At the r2SCAN+SOC level, positive charge carriers (holes) in potassium tetrahydridozincate (space group Pnma, orthorhombic) shows a highest power factor over relaxation time (300 K) of 9.1 ×10¹⁰ W/(m K² s), a highest power factor over relaxation time (600 K) of 14 ×10¹⁰ W/(m K² s) and a highest power factor over relaxation time (900 K) of 17 ×10¹⁰ W/(m K² s).
At the r²SCAN level, AuInS (space group P2₁/c, monoclinic) shows a distance to the next valence band of 0.15 eV.
According to BEEF-vdW, ordered LaZr₀.₅Ti₀.₅Ge (space group P4̄m2, tetragonal) (remark: doubtful: it includes the strain energy of another functional's geometry) has an energy of formation of -0.61 eV per atom.
At the r2SCAN+rVV10 level, tantalum diantimonide (201̄) deposited on lead selenide (110) shows a shortest distance across of 2.72 Å.
At the r²SCAN level, La3Ag2In2 (space group C2/m) shows a nearest neighbours (Ag–Ag) of 2.83 Å, a nearest neighbours (Ag–In) of 2.88 Å and a nearest neighbours (La–Ag) of 3.19 Å.
At the HSE06 level, Ba₃MoO₆ (space group P2₁/c, monoclinic) shows an electronic permittivity of 4.20, a refractive index of 2.05, a birefringence of 0.022, a reflectance below the gap of 0.118 and an electronic polarisability of 20.8 Å³ per formula unit.
At the LAK level, Ga₂BAlN₃As (space group Pm, monoclinic) (remark: doubtful: it includes the strain energy of another functional's geometry) shows an energy of formation of -0.62 eV per atom.
At the r2SCAN+rVV10 level, EuIBr (space group Pnma, orthorhombic) (at 300 K) shows a median free path (heat carriers) of 7.6 nm, a median speed (heat carriers) of 1.6 km/s and a median lifetime (heat carriers) of 4.3 ps.
At the r2SCAN shifted to the HSE06 gap level, lanthanum(III) molybdate (space group C2/c, monoclinic) shows a refractive index at long wavelengths of 2.04, an electronic permittivity of 4.17, a refractive index at 589 nm of 2.10, a birefringence at long wavelengths of 0.047, a birefringence at 589 nm of 0.051 and a Abbe number of 28.
At the LDA level, In4GaPAs4 (space group Imm2) (remark: doubtful: it includes the strain energy of another functional's geometry) shows an energy of formation of -0.21 eV per atom.
At the r²SCAN level, MgGe₂O₅ (space group P1̄, triclinic) (at 600 K) shows a lattice thermal conductivity (a) of 4.5 W/(m K), a lattice thermal conductivity (b) of 4.5 W/(m K) and a lattice thermal conductivity (c) of 4.1 W/(m K).
At the r²SCAN level, Zr2W3Si4 (space group P21/c) shows a calculated band gap of 0.00 eV.
At the phonons at Γ and the response to a field (r2SCAN+rVV10) level, CdGa₄Sb₄Se (space group R3m, rhombohedral) shows a static permittivity, as AMSET was given it of 15.1 and a polar phonon's effective energy of 24 meV.
According to r2SCAN+rVV10, Ge2TeSe (space group Pm) has a volume at 300 K of 25.76 Å³/atom, a density at 300 K of 5.67 g/cm³, a static bulk modulus of 34 GPa and a bulk modulus at 0 K of 34 GPa. When Ge2TeSe (alloy, R3m) is measured, the bulk modulus is 43 GPa (synchrotron powder XRD in a diamond anvil cell).
According to HSE06, a B-for-Al substitution (site 3 of 4) in In₃Al₄P₆As (space group Cm, monoclinic) (1 in 12) has a calculated widest gap near the Fermi level of 2.042 eV and a calculated gap between filled and empty levels of 2.042 eV.
At the r2SCAN+D3(BJ) level, Al4S4BrClI2 (space group P1) (remark: doubtful) shows a mean electron mass of 0.55 electron masses.